Computed values

According to r²SCAN+rVV10, Sr₂SnGeTe₄ (P2/m, no. 10) has a field gradient Vzz (Sn) of 1.50 ×10²¹ V/m², a field gradient's asymmetry (Sn) of 0.02, a field gradient Vzz (Ge) of 1.01 ×10²¹ V/m², a field gradient's asymmetry (Ge) of 0.12, a quadrupole coupling size (Ge) of 4.81 MHz and a highest NQR line (Ge) of 0.801 MHz.
At the HSE06+SOC level, positive charge carriers (holes) in Cu₂ZnSiTe₂Se₂ (C2, no. 5) shows a Seebeck coefficient at 900 K (doping 1e+18 per cm³) of 651 μV/K, a Seebeck coefficient at 900 K (doping 1e+19 per cm³) of 455 μV/K, a Seebeck coefficient at 900 K (doping 1e+20 per cm³) of 268 μV/K and a Seebeck coefficient at 900 K (doping 1e+21 per cm³) of 127 μV/K.
At the r²SCAN+rVV10 level, SrCuScTe3 (P21/m) shows a mean electron effective mass of 0.54 electron masses.
According to r²SCAN+rVV10, Bi₂CuSnSe₅ (Cmc2₁, no. 36) has an elastic constant (C11) of 80.8 GPa, an elastic constant (C12) of 32.1 GPa, an elastic constant (C13) of 21.4 GPa, an elastic constant (C22) of 61.8 GPa, an elastic constant (C23) of 21.5 GPa and an elastic constant (C33) of 48.7 GPa.
According to r²SCAN+rVV10 with HSE06 band edges, a native selenium interstitial in ScSbSe₃ (R3m, no. 160) (in the growth environment that most promotes this defect) (remark: further charges may be stable) has a formation energy with Fermi level in mid gap of 1.18 eV.
At the r²SCAN+rVV10 level, KF (Fm-3m) shows a volume of 18 Å³ per atom. As measured, KF (Fm-3m) has a volume of 19.11 Å³/atom (diffraction).
According to r²SCAN+rVV10 shifted to the HSE06 gap, C₂₈H₃₂N₂O₄S₄ (P-1, no. 2) has a refractive index at long wavelengths of 1.77, an electronic permittivity of 3.12, a refractive index at 589 nm of 1.80, a birefringence at long wavelengths of 0.140, a birefringence at 589 nm of 0.159 and a Abbe number of 29.
According to r2SCAN meta-GGA, Mg₈ZnIn₅ (I-4, no. 82) has a width of hyperbolic range of 0.00 eV and a mean interband ε2 from 800 to 2500 nm of 85.
At the r²SCAN shifted to the HSE06 gap level, TlPaTeO₆ (P-31c, no. 163) shows a refractive index at 589 nm (across c) of 2.02 and a refractive index at 589 nm (along c) of 1.90.
According to r²SCAN with HSE06 band edges, Ca on Ge's site in titanite-type CaGe2O5 (C2/c) (site 4a at 0 0 0, in the growth that favours it most) has a formation energy with Fermi level in mid gap of 3.51 eV.
At the r2SCAN meta-GGA level, TiNi₂Si₃ (I4/mmm, no. 139) shows a field gradient Vzz (Ti) of 0.67 ×10²¹ V/m², a field gradient's asymmetry (Ti) of 0.00, a quadrupole coupling size (Ti) of 4.01 MHz and a highest NQR line (Ti) of 0.859 MHz.
At the ωB97X level, NaYbSe₂ (P6₃/mmc, no. 194) (remark: 4f levels left out) shows a calculated band gap of 7.3 eV. When NaYbSe2 (R-3m) is measured, the band gap is 1.9 eV (optical absorption).
According to r2SCAN meta-GGA, layered perovskite Pr₂Ti₂O₇ has a shear modulus of 76.3 GPa, a Young's modulus of 197 GPa, a Poisson ratio of 0.29, a density of 5.87 g/cm³, a hydrostatic bulk modulus of 149 GPa and a universal anisotropy index of 0.62.
According to HSE06 hybrid DFT, SrRuO₃ (Cmmm, no. 65) has a sizes of the largest moments within atomic spheres (Ru) of 0.74 μB and a sizes of the largest moments within atomic spheres (O) of 0.24 μB. Experimentally, SrRuO3 (Pnma) has an ordered moment of 1.4 μB (for Ru, neutron powder diffraction).
According to r2SCAN meta-GGA, Y6Mg5Zn (Cmmm) has a field gradient Vzz (Zn) of 0.28 ×10²¹ V/m², a field gradient's asymmetry (Zn) of 0.08, a quadrupole coupling size (Zn) of 0.831 MHz and a highest NQR line (Zn) of 0.249 MHz.
At the HSE06 hybrid DFT level, a tellurium-vacancy complex in diamond cubic Si (Fd-3m, no. 227) (remark: shallow levels aren't counted) shows a highest stable charge of 1 e and a lowest stable charge of -2 e.
According to r²SCAN+rVV10 with HSE06 band edges, I on Te's site in MgTe (F-43m) (in the growth that favours it most) has a formation energy with Fermi level in mid gap of 0.14 eV.
According to PBE0-1/3, CuSiF₆ (P-1, no. 2) (lattice fixed to that of CuGeF₆) has a net magnetic moment of 0.1 μB per atom.
At the r²SCAN shifted to the HSE06 gap level, KPbHF₆ (P1, no. 1) shows a refractive index at long wavelengths of 1.48, an electronic permittivity of 2.20, a refractive index at 589 nm of 1.50, a birefringence at long wavelengths of 0.074, a birefringence at 589 nm of 0.078 and a Abbe number of 44.
According to PET-OMAD-S (machine-learned potential), TiPd₂ (I4/mmm, no. 139) (uniaxial [100] strain of +2%) has an energy relative to the unstrained cell of -0.808 meV/atom and a uniaxial stress, positive in tension of -0.783 GPa.
According to r²SCAN+rVV10, Ag2SiTeS4 (P1) has a hole mass (at 11° from [1−10]) of 0.77 m_e, a hole mass (at 10° from [111]) of 1.0 m_e and a hole mass (at 13° from [11−1]) of 2.1 m_e.
At the r2SCAN meta-GGA level, Sc4RhPd2 (R-3m) shows a mean Bader charge (Sc) of 1.53 e, a mean Bader charge (Rh) of -1.75 e and a mean Bader charge (Pd) of -2.18 e.
According to SevenNet-0 (machine-learned potential), MgZnS₂ (R-3m, no. 166) has a lowest optical phonon at the zone centre (negative if imaginary) of 73.13 cm⁻¹.
According to r²SCAN+U+rVV10, Rb₂MnBr₃Cl (Ama2, no. 40) has an effective density of valence states at 300 K of 2e+20 per cm³, a distance to the next valence band of its spin of 0.00 eV and a distance to the valence top of the other spin of 0.48 eV.
At the r2SCAN meta-GGA level, Sr₂MgCu₄Zn₃ (P-4m2, no. 115) shows a volume of 19 Å³ per atom.
According to r²SCAN+rVV10, C₄H₅ON₂Br (P-1, no. 2) has an elastic constant (C24) of -0.5 GPa, an elastic constant (C25) of 0.8 GPa, an elastic constant (C26) of -4.9 GPa, an elastic constant (C34) of -1.1 GPa, an elastic constant (C35) of -1.3 GPa and an elastic constant (C36) of 0.3 GPa.
According to r2SCAN meta-GGA, Ta₂NbZn (P2₁/m, no. 11) has a formation energy of 0.0 eV per atom.
According to r²SCAN+rVV10, Zr₄TiTe₈ (R-3m, no. 166) has a states at the Fermi level per eV per atom of its element (Zr 4d) of 0.83, a states at the Fermi level per eV per atom of its element (Ti 3d) of 1.36, a states at the Fermi level per eV per atom of its element (Te 5s) of 0.007 and a states at the Fermi level per eV per atom of its element (Te 5p) of 0.10.
At the r²SCAN+U level, clinopyroxene NaMnGe₂O₆ shows a gap slope with pressure of 44.0 meV/GPa, a calculated gap slope with log volume of -3.88 eV, a calculated least direct gap slope with log volume of -3.88 eV, a log moment slope with log volume of 0.11 and a hydrostatic bulk modulus of 88.2 GPa.
According to r²SCAN with HSE06 band edges, tin replacing bismuth in Ti₂Ni₂AlBi (I-42d, no. 122) has a transition level above valence band (0/-1) of 0.03 eV and a transition level below conduction band (0/-1) of 0.64 eV.
According to r²SCAN+rVV10 and HSE06, C₅H₄MnN₂O₅ (P2₁, no. 4) has a highest polar longitudinal frequency of 3509 cm-1.
According to MACE-MPA-0 (machine-learned potential), Ti5Ir3 (P4/mmm) has a shear modulus (Hill average) of 72.05 GPa, a Young's modulus (Hill average) of 194.3 GPa, an elastic constant C11 of 291.5 GPa, an elastic constant C12 of 181.4 GPa, an elastic constant C13 of 174.8 GPa and an elastic constant C33 of 280.4 GPa.